Computed values

chalcopyrite AlGaN2, C_N center, at the allowed chemical potentials that minimize its formation energy by r2SCAN with HSE06 band edges => defect formation energy at the valence band maximum (q = +2) 2.95 eV, defect formation energy at the valence band maximum (q = 0) 3.19 eV, defect formation energy at the valence band maximum (q = -1) 4.70 eV
IrBa2O4 (P4/mmm, tetragonal) by r2SCAN => magnetic moment per atom 0.00 μB/atom
MgSnSSe (P-4m2, tetragonal) by r2SCAN => wavenumber of the lowest-lying optical phonon at the Brillouin zone centre (negative if imaginary) -77.06 1/cm
Pt5SSe4Te5 (P3m1, trigonal) by N12 => theoretical VBM–CBM gap 0.00 eV
MoLaN3 (Ama2, orthorhombic) by r2SCAN => average Bader volume of La 20.4 Å^3, average Bader volume of Mo 11.3 Å^3, average Bader volume of N 16.6 Å^3
AlTiN2 (R-3m) by r2SCAN+rVV10 => energy width ΔE of the transparent range above the lowest plasmon resonance 0.50 eV, width of the photon-energy interval showing hyperbolic behaviour 0.82 eV, metric chroma (C*) 43, L* value 51, red–green coordinate a* 43, b* value -4
Sc2Mg2Cu3 (R-3m) by r2SCAN => formation energy -0.14 eV per atom
ScCl (R-3m, rhombohedral), sheet, 2-layer stack by vdW-DF-C09 => electronic density of states near the Fermi level (within about 0.2 eV) 1.782 states/eV per atom
InPdHo (P-62m, hexagonal) by r2SCAN => ωp 3.75 eV, root-mean-square Fermi velocity 3.76 ×10⁵ m/s, product of electrical resistivity ρ and carrier mean free path λ 16.2 ×10⁻¹⁶ Ω m², lowest free-carrier plasma energy 2.89 eV, largest principal value of ωp 5.05 eV, ρλ along the most favorable axis 9.56 ×10⁻¹⁶ Ω m²
Ti5Fe11O24 (P1, triclinic) by r2SCAN+U => Ti–O nearest-neighbor distance 1.84 angstrom, Fe–O nearest-neighbor distance 1.94 angstrom
Ni2In-type GaPtMn by PET-OMat (a learned potential that was trained on PBE), at its own relaxed structure and not DFT's => formation energy -0.43 eV per atom
ZrHfO4 (Cmmm, orthorhombic), V_Zr center, at the allowed chemical potentials that minimize its formation energy by r2SCAN with HSE06 band edges => defect formation energy at the valence band maximum (q = +1) 6.90 eV, defect formation energy at the valence band maximum (q = 0) 7.78 eV, defect formation energy at the valence band maximum (q = -1) 9.00 eV, defect formation energy at the valence band maximum (q = -4) 13.07 eV
SnRh5Sc2Si2 (P4/mbm, tetragonal) by r2SCAN => cell volume per atom 15.6 A^3/atom
AgC4NH3I (P-1, triclinic) by r2SCAN+rVV10 shifted to the HSE06 gap => threshold energy for direct absorption of 1 per micrometer 2.89 eV, theoretical energy difference ΔE (absorption onset minus band gap) 0.31 eV, threshold energy for direct absorption of 10 per micrometer 3.47 eV, optical absorption coefficient for vertical transitions at a wavelength of 589 nm 0.00 per μm, photovoltaic efficiency limit of a 0.5 μm film from direct optical transitions 4.9 %
YNi2Zn5 (Immm) by r2SCAN => theoretical VBM–CBM gap 0.00 eV
Li8TiSnO8 (Amm2) by G0W0+BSE => binding energy of the first direct exciton 1.512 eV, lowest optically allowed excitonic transition energy 4.765 eV, refractive index at 589 nm including excitonic effects 1.775
PdCa2As (P2_1/m, monoclinic) by r2SCAN => mean Bader effective charge QB of Ca 1.37 e, mean Bader effective charge QB of Pd -1.25 e, mean Bader effective charge QB of As -1.49 e
RuScSr2O6 (C2/m, monoclinic) by r2SCAN => maximum magnetic moment on an individual atom 1.54 μB; vs measured: RuScSr2O6 (P21/c): ordered moment 1.97 μB (for Ru, 3 K, neutron powder diffraction)
C14H2F10N2 (P21/c) by r2SCAN+rVV10 => average electron effective mass 2.80 mₑ
VNb16TiCr2O14 (P4/mmm, tetragonal) by r2SCAN => ρ_calc 7.25 g/cm3, decomposition energy ΔEd (compound minus competing phases) 79 meV/atom, crystal binding energy relative to isolated atoms 6.47 eV per atom, D(EF) 0.36 per eV per atom
CdHg4Se5 (I-4m2, tetragonal) by r2SCAN => magnetic moment per atom 0.00 μB/atom
LaGe5 (Immm), +2.25% biaxial strain in the (100) plane by r2SCAN+SOC => cell volume per atom 21.8 A^3/atom
Mn4FeCoGe2 (P-4m2), 2 + 2 superlattice by optB86b-vdW (remark: doubtful) => magnetic moment per atom 0.62 μB/atom
Fe2(OH)3Cl (C2/m) by HSE06 => theoretical VBM–CBM gap 3.08 eV